Hf$_3$NbAl$_8$ (space group Cm, #8), Ga dopant on an Al site ($\mathrm{Ga_{Al}}$) (site 2 of 4), site fraction 1/24 | PBEsol | N(E) within ~0.4 eV of E$_F$ 0.416 states/eV per atom
Ca$_2$CrTiO$_6$ (space group P2$_1$/c, #14) | r²SCAN+U shifted to the HSE06 gap | refractive index extrapolated to infinite wavelength 2.37 | ε$_{inf}$ 5.63 | real part of the complex refractive index at 589 nm 2.69 | long-wavelength birefringence 0.157 | Δn(589 nm) 0.320 | threshold energy for direct absorption of 1 per micrometer 2.37 eV
Zr$_4$GaC$_2$Bi (space group P-6m2, #187) | r²SCAN | unscreened free-carrier plasma energy ħω_p 4.17 eV | minimum principal-axis bare plasma energy ħω_p,min 1.98 eV | lowest volume plasmon energy E$_p$ 17.02 eV | plasmonic figure of merit −ε′/ε″ at 633 nm 0.11 | percentage of solar radiation absorbed by an opaque slab 43 % | daylight transmittance of a 10 nm film 30 %
Cs$_2$Sc$_2$ZrSe$_6$ (space group C2/m, #12) | r²SCAN+rVV10 shifted to the HSE06 gap | index of refraction at 589 nm for light polarized perpendicular to the ab-plane 2.50 | real part of the refractive index for E ∥ b at 589 nm 2.94 | n (E ∥ a, λ = 589 nm) 2.94
Y$_4$Zn$_3$In (space group R-3m, #166), neutral Zn vacancy ($\mathrm{V_{Zn}}$) (8-fold site), 32-atom supercell | r²SCAN | N(E) within ~0.4 eV of E$_F$ 0.767 states/eV per atom
Sr$_3$HoRhO$_6$ (space group R-3c, #167) | r²SCAN | distance between the nearest rhodium and oxygen atoms 2.08 Å | distance between the nearest holmium and oxygen atoms 2.26 Å | distance between the nearest strontium and oxygen atoms 2.52 Å
Ba$_2$AgAuAs$_2$ (space group P-6m2, #187) | r²SCAN+rVV10 | calculated SOC-corrected band gap 0.00 eV
Sr$_2$Mn$_3$O$_8$ (space group C2/m, #12) | r²SCAN+U | energy above the convex hull 17 meV per atom | density ρ 4.78 g/cm^3
β-Na$_3$AlH$_6$ (space group Fm-3m, #225) | r²SCAN shifted to the HSE06 gap | refractive index extrapolated to infinite wavelength 1.72 | ε$_{inf}$ 2.95 | real part of the complex refractive index at 589 nm 1.76 | V$_d$ 25 | threshold energy for direct absorption of 1 per micrometer 4.82 eV | calculated absorption threshold measured from the band-gap energy 1.27 eV
CaPt2BP (space group I4mm) | PBEsol | out-of-plane (c-axis) ρλ product 12.33 10⁻¹⁶ Ω m²
Y$_2$TaC$_2$ (space group C2/c, #15) | r²SCAN | elastic stiffness constant C$_{44}$ 72.8 GPa | elastic stiffness constant C$_{55}$ 116 GPa | elastic stiffness constant C$_{66}$ 78.1 GPa | elastic stiffness constant C$_{15}$ -21.3 GPa | elastic stiffness constant C$_{25}$ 12.8 GPa | elastic stiffness constant C$_{35}$ -18.8 GPa
ordered LaMg$_{0.2}$Zn$_{0.8}$ (space group P4/mmm, #123) | r²SCAN | principal EFG component V$_{zz}$ at the Mg site 0.24 ×10²¹ V/m² | η$_Q$(Mg) 0.00 | absolute value of eQV_zz/h at the magnesium nucleus 1.16 MHz | frequency of the uppermost Mg NQR line 0.347 MHz
LaAuSi (space group P6$_3$/mmc, #194) | r²SCAN | distance between the nearest gold and silicon atoms 2.52 Å | distance between the nearest lanthanum and gold atoms 3.30 Å
TiNbTaN$_3$ (space group Cm, #8) | PET-OMAD-S (machine-learned potential) | G$_{Hill}$ 189.5 GPa | Young's modulus (Voigt–Reuss–Hill average) 466.8 GPa | VRH Poisson's ratio 0.232 | isotropic aggregate V$_P$ 7.439 km s⁻¹ | polycrystalline transverse sound velocity 4.396 km s⁻¹ | Θ$_D$ (elastic) 667.1 K; vs measured: TiNbTaN3 (alloy, Fm-3m): Debye temperature = 673 K (calorimetric, T^3 term of low-temperature heat capacity)
Rb$_2$AgCaCl$_5$ (space group Cmc2$_1$, #36) | r²SCAN+rVV10 | energy above the convex hull 13 meV per atom | crystal binding energy relative to isolated atoms 3.63 eV atom⁻¹ | density ρ 3.27 g/cm^3
amorphous InGaZnO4, Zn vacancy, mean over sites | HSE06 (remark: this method missed its lab check; a learned potential made the glass) | unrelaxed charge transition level from E$_{VBM}$, -2 → -1 in the -2 geometry 0.40 eV | E$_{CBM}$ − ε$_{vert}$(-2→-1) 2.35 eV
Rb$_3$La$_2$PuTe$_6$ (space group C2/m, #12) | r²SCAN+rVV10 | formation energy from the elements -1.6 eV atom⁻¹
Ti$_4$GaPN$_2$ (space group P-6m2, #187) | r²SCAN | principal EFG component V$_{zz}$ at the Ga site -15.3 ×10²¹ V/m² | η$_Q$(Ga) 0.00 | absolute value of eQV_zz/h at the gallium nucleus 63.2 MHz | frequency of the uppermost Ga NQR line 31.6 MHz | principal EFG component V$_{zz}$ at the P site -2.66 ×10²¹ V/m² | η$_Q$(P) 0.00
CoPtGa$_2$ (space group P4/mmm, #123) | r²SCAN | unscreened free-carrier plasma energy ħω_p 6.14 eV | minimum principal-axis bare plasma energy ħω_p,min 5.49 eV | lowest volume plasmon energy E$_p$ 19.47 eV | percentage of solar radiation absorbed by an opaque slab 43 % | daylight transmittance of a 10 nm film 33 % | width of the energy range where the principal components of Re ε differ in sign 0.00 eV
CaLaIr (space group I4mm, #107) | MACE-MPA-0 (machine-learned potential) | minimum optical phonon frequency ω$_{min}$ at the Γ point (imaginary modes negative) 54.57 cm^-1
Ca$_8$Sn$_2$Ge (space group C2/m, #12) | r²SCAN | N_3d(E$_F$) of Ca in states/(eV·Ca atom) 0.46 | N_5s(E$_F$) of Sn in states/(eV·Sn atom) 0.016 | N_5p(E$_F$) of Sn in states/(eV·Sn atom) 0.22 | N_4s(E$_F$) of Ge in states/(eV·Ge atom) 0.015 | N_4p(E$_F$) of Ge in states/(eV·Ge atom) 0.24
Na$_3$CeU$_2$Se$_6$ (space group C2/m, #12) | r²SCAN+rVV10 | volume per atom 27 Å³/atom
Cu$_2$ZnIn$_2$S$_5$ (space group Cm, #8), neutral In vacancy ($\mathrm{V_{In}}$), lattice site 2a (0.8 0 0.82), μ_In at the In-rich limit | r²SCAN | unrelaxed formation energy E$_f$ 2.94 eV
Cu$_2$HfTe$_2$Se (space group C2/m, #12) | r²SCAN | per-atom electron population of the occupied Cu(3d) states 9.8 | Cu 3d-band center vs. VBM (occupied states) -2.85 eV | per-atom electron population of the occupied Hf(5d) states 2.9 | Hf 5d-band center vs. VBM (occupied states) -3.30 eV | per-atom electron population of the occupied Te(5s) states 1.8 | Te 5s-band center vs. VBM (occupied states) -11.46 eV
C$_4$H$_{12}$AlLi (space group P2$_1$/c, #14) | r²SCAN+rVV10 | per-atom electron population of the occupied Al(3p) states 1.4 | per-atom electron population of the occupied C(2p) states 3.8 | C 2p-band center vs. VBM (occupied states) -2.84 eV | per-atom electron population of the occupied H(1s) states 0.8 | H 1s-band center vs. VBM (occupied states) -5.82 eV
C$_6$H$_{10}$CdN$_4$O$_8$S$_2$ (space group P2$_1$/c, #14) | HSE06 | calculated lowest direct bandgap 5.98 eV | calculated SOC-corrected band gap 5.97 eV
HgZn$_2$Se$_3$ (space group C2, #5) | Stillinger-Weber (force field) (remark: without LO-TO splitting) | maximum zone-center phonon frequency (no LO-TO splitting) 276 cm^-1
TlHPbF$_6$ (space group P1, #1) | PBEsol | incompressibility 17 GPa
VRu$_2$Zn (space group P4/mmm, #123) | PET-OMAD-S (machine-learned potential) | incompressibility 228 GPa
Th$_2$O(PO$_4$)$_2$ (space group Cmce, #64), Li in an interstitial position ($\mathrm{Li_{i}}$), at the allowed chemical potentials that minimize its formation energy | r²SCAN with HSE06 band edges (remark: further charges may be stable) | formation energy with the Fermi level at midgap 0.89 eV
Sr$_3$Lu$_4$O$_9$ (space group R3, #146) | r²SCAN | energy above the convex hull 53 meV per atom | crystal binding energy relative to isolated atoms 6.52 eV atom⁻¹ | density ρ 7.50 g/cm^3
TaNbPd2 (space group P4mm) | HSE06 | formation energy from the elements -0.5 eV atom⁻¹